Calculated properties

| crystal | space group | system | theory | remark | result | measured |
|---|---|---|---|---|---|---|
| La4SnBiTe2 | P2/m | - | r2SCAN+rVV10 | - | ε2 at 3 eV excluding the intraband (Drude) term 9.0; ε2 at 5 eV excluding the intraband (Drude) term 8.8 | - |
| VRuPt2 | Pmmn | - | r2SCAN meta-GGA | - | μ0M 0.13 T; spin polarization at the Fermi level -13 % | - |
| Y6NiSe3S2 | C2/m, no. 12 | - | r2SCAN meta-GGA | - | mean imaginary dielectric constant ε₂ due to interband transitions at wavelengths of 800 to 2500 nm 23 | - |
| MgCd4Te5 | R3m | - | GGA-PBEsol | - | c13 27.40 GPa; c33 64.86 GPa; c44 11.72 GPa; Hill-averaged Poisson ratio 0.348; polycrystalline longitudinal elastic wave velocity vl 3.277 km/s; S-wave velocity of the polycrystalline material 1.581 km/s | - |
| BaO | - | O migration by the vacancy mechanism, rock-salt, charge +2 | RPA+ on HSE06's orbitals | not checked against measurements | migration barrier for a nearest-neighbor hop of 3.92 Å 1.10 eV | - |
| SrCaCl4F16 | P422, no. 89 | - | r2SCAN+rVV10 | - | total magnetic moment per atom 0.00 μ_B/atom | - |
| BaMgPtGa2 | Imm2, no. 44 | - | r2SCAN meta-GGA | - | calculated band gap 0.00 eV | - |
| GdAl(BO3)2 | Ibam | - | r2SCAN meta-GGA | the magnetic order is undecided | total magnetic moment per atom 0.00 μ_B/atom | - |
| Mg3Ru2IrSn3 | P-62m, no. 189 | - | r2SCAN meta-GGA | - | hyperbolic bandwidth 0.00 eV; mean imaginary dielectric constant ε₂ due to interband transitions at wavelengths of 800 to 2500 nm 35 | - |
| NaLiZnSe2 | C2/m | (001) surface, 7.9 Å film | SevenNet-l3i5 (machine-learned potential) | - | surface formation energy 0.26 J/m2 | - |
| La2SiP2S2 | Imma, no. 74 | - | r2SCAN meta-GGA | - | mass density 3.99 g/cm3; decomposition energy (negative if stable) 465 meV atom⁻¹; atomization energy per atom 4.77 eV/atom; Fermi-level density of states 0.40 per eV per atom | - |
| HfNbMnFe | F-43m, no. 216 | - | GGA-PBEsol | - | cell volume per atom 14.4 Å^3/atom | - |
| RbMo3Se3 | P6_3/m, no. 176 | valence-band holes | HSE06+SOC | - | maximum power factor per unit relaxation time (PF/τ) at 600 K 1.2 ×10¹⁰ W/(m K² s); maximum power factor per unit relaxation time (PF/τ) at 900 K 0.22 ×10¹⁰ W/(m K² s) | - |
| La2GaSi2 | C2/m, no. 12 | - | r2SCAN meta-GGA | - | unscreened intraband plasma energy 2.39 eV; minimum Drude plasma frequency over polarization directions 2.20 eV; lowest plasmon energy 13.39 eV; opaque-surface solar absorptance α_sol 48 %; visible light transmittance of a 10 nm film 27 %; hyperbolic bandwidth 0.00 eV | - |
| Rb6SrF8 | Fm-3m, no. 225 | - | r2SCAN meta-GGA | - | mass density 3.52 g/cm3; atomization energy per atom 4.00 eV/atom | - |
| γ-Si3N4 | Fd-3m | +3% biaxial strain in the (111) plane, other dimensions held | HSE06 hybrid DFT | - | average nearest-neighbor distance 1.833 Å; shortest Si–neighbor distance in the first coordination shell 1.779 Å; maximum distance from Si to its first-shell neighbors 1.912 Å | - |
| ZnGa2Se4 | P-42m | Al on Zn's site, in the growth that favours it most | r2SCAN with HSE06 band edges | - | formation energy (EF = Eg/2) -0.13 eV | - |
| Au7ZnIn2Sb2 | I4/mmm, no. 139 | - | r2SCAN meta-GGA | - | per-atom electron population of the occupied Au(5d) states 9.7; centroid of the occupied Au 5d PDOS (EF = 0) -4.96 eV; per-atom electron population of the occupied Zn(3d) states 10; centroid of the occupied Zn 3d PDOS (EF = 0) -7.84 eV; per-atom electron population of the occupied In(5s) states 1.5; centroid of the occupied In 5s PDOS (EF = 0) -5.26 eV | - |
| H6InGaN2F6 | Cm | - | r2SCAN meta-GGA | - | cell volume per atom 9.9 Å^3/atom | - |
| IrIn4S2 | C2/m, no. 12 | - | r2SCAN+rVV10 | - | per-atom electron population of the occupied Ir(5d) states 8.2; centroid of the occupied Ir 5d PDOS (EF = 0) -2.28 eV; per-atom electron population of the occupied In(5s) states 1.2; centroid of the occupied In 5s PDOS (EF = 0) -5.19 eV; per-atom electron population of the occupied In(5p) states 1.6; per-atom electron population of the occupied S(3p) states 4.6 | - |
| ScInGe | Cmcm, no. 63 | - | r2SCAN meta-GGA | - | cell volume per atom 20.8 Å^3/atom | - |
| HoIrIn | P-62m | (10-10) surface, ending in Ho over Ir | r2SCAN meta-GGA | - | displacement of surface holmium atoms away from the middle of the slab -0.23 Å | - |
| Cd3SnSe4 | I-42m | - | optPBE-vdW | - | min. optical phonon freq. at Γ (imag. as negative) 32.99 cm^-1 | - |
| KC3O4N5 | P2_1/c, no. 14 | - | r2SCAN meta-GGA | - | K/G 2.24; longitudinal sound velocity 3.25 km/s; transverse sound velocity 1.72 km/s; vm 1.92 km/s; Debye temperature (ΘD) 244 K; minimum lattice thermal conductivity κ_min 0.67 W m-1 K-1 | - |
| TaMnB3 | Cmcm, no. 63 | - | r2SCAN meta-GGA | - | elastic constant C11 475 GPa; elastic constant C12 114 GPa; elastic constant C13 156 GPa; elastic constant C22 540 GPa; elastic constant C23 116 GPa; elastic constant C33 625 GPa | - |
| Pr6RuBr10 | P-1, no. 2 | - | r2SCAN+rVV10 shifted to the HSE06 gap | 4f levels left out | calculated absorption edge offset above Eg 0.07 eV; direct absorption coefficient at 589 nm 11 per μm; photovoltaic efficiency limit of a 0.5 μm film from direct optical transitions 19.7 % | - |
| GdCuPb | P63/mmc | - | r2SCAN meta-GGA | - | G 43.7 GPa; E-modulus 109 GPa; Poisson ratio (ν) 0.25; mass density 10.3 g/cm3; B 67.7 GPa; elastic anisotropy (universal index) 0.62 | - |
| NaTm(SeO4)2 | P-1, no. 2 | - | r2SCAN meta-GGA | 4f levels left out | formation energy relative to the convex hull 0.0 meV atom⁻¹; mass density 5.09 g/cm3 | - |
| hexagonal Al4SiC4 | - | - | r2SCAN, at 300 K with vibrations | - | r2SCAN volume at 300 K including vibrational effects 11.32 Å^3/atom | volume 11.20 Å³/atom (298 K, diffraction) |
| Sc6Pt5Zn | Immm, no. 71 | - | r2SCAN meta-GGA | - | formation energy -1.18 eV/atom | - |
| ScGa2Ge | P4/mmm, no. 123 | - | r2SCAN meta-GGA | - | L* 86; a* -2; CIE b* -1; C* 2 | - |
| Ba6SrNi2O9 | I4mm, no. 107 | - | r2SCAN+U | - | mass density 5.96 g/cm3; decomposition energy (negative if stable) 31 meV atom⁻¹ | - |